| Crystal | Symmetry | experimental value | Method | 300 K volume [Å³ per atom] | Mass density at room temperature [g/cm³] | Static bulk modulus B_0 [GPa] | Incompressibility at 0 K [GPa] | Incompressibility at room temperature [GPa] | Cp at room temperature [J/(mol K)] |
|---|---|---|---|---|---|---|---|---|---|
| ordered In0.75Ga0.25Sb | P-43m | - | r2SCAN+rVV10 | 33.24 | 5.63 | 48 | 47 | 47 | 48.4 |
| Gd2Ru2O7 | Fd-3m | - | r²SCAN | 12.30 | 7.71 | 206 | 201 | 198 | 220 |
| Nb2O2F3 | C2/c | volume 12.79 Å³/atom (296 K, diffraction) | r²SCAN | 12.99 | 5.02 | 102 | 101 | 100 | 141.4 |
| CdAs2 | I4_122 | density 5.8 g/cm³ (tetragonal) | r2SCAN+rVV10 | 25.10 | 5.78 | 47 | 46 | 45 | 71.7 |
| wurtzite BeO | - | volume 6.90 Å³/atom (diffraction), density 3 g/cm³ (fiber), bulk modulus 220.1 GPa (adiabatic), heat capacity 25.2 J/(mol K) (298 K) | r²SCAN | 6.96 | 2.98 | 225 | 216 | 215 | 25.8 |
| SrAl2O4 | P2_1 | volume 13.71 Å³/atom (diffraction), heat capacity 119.03 J/(mol K) (298 K) | r²SCAN | 13.85 | 3.52 | 86 | 84 | 83 | 123.2 |
| orthorhombic CaGe2O5 | - | CaGe2O5 (P1): volume 11.28 Å³/atom (diffraction); CaGe2O5 (phase not stated): density 4.86 g/cm³ | r²SCAN | 10.97 | 5.02 | 162 | 157 | 155 | 145.6 |
| Y2(CO3)3 | I2_13 | - | r²SCAN | 13.67 | 3.10 | 70 | 69 | 69 | 216 |
| Ca5Ga2N4 | Cmce | Ca5Ga2N4 (phase not stated): density 3.42 g/cm³ (orthorhombic, X-ray density) | r²SCAN | 17.67 | 3.38 | 75 | 73 | 71 | 239 |
| alpha-GeTe | R3m | density 6.14 g/cm³, bulk modulus 36.7 GPa (resonant ultrasound spectroscopy at room temperature), heat capacity 51.9 J/(mol K) (298.15 K); GeTe (Fm-3m): volume 27.16 Å³/atom (diffraction) | r2SCAN+rVV10 | 27.51 | 6.04 | 34 | 34 | 32 | 49.4 |
| SrIn2O4 | Pnma | volume 13.10 Å³/atom (diffraction) | r²SCAN | 13.45 | 6.73 | 146 | 142 | 139 | 147.0 |
| TeO3 | R-3c | volume 11.35 Å³/atom (diffraction), density 5.07 g/cm³ | r²SCAN | 11.69 | 6.24 | 104 | 100 | 99 | 71.6 |
| 2H delafossite YCuO2 | - | - | r²SCAN | 15.39 | 4.97 | 124 | 122 | 122 | 81.6 |
| CuAu-ordered InGaP2 | P-4m2 | - | r²SCAN | 23.05 | 4.44 | 77 | 75 | 75 | 89.2 |
| Hf6Al6N | Fd-3m | - | r²SCAN | 17.28 | 9.22 | 136 | 134 | 132 | 298 |
| rutile SnO2 | - | volume 11.91 Å³/atom (diffraction), density 7 g/cm³ (288 to 298 K), bulk modulus 205 GPa, heat capacity 52.6 J/(mol K) (tetragonal, 298 K) | r²SCAN | 12.18 | 6.85 | 203 | 198 | 197 | 55.8 |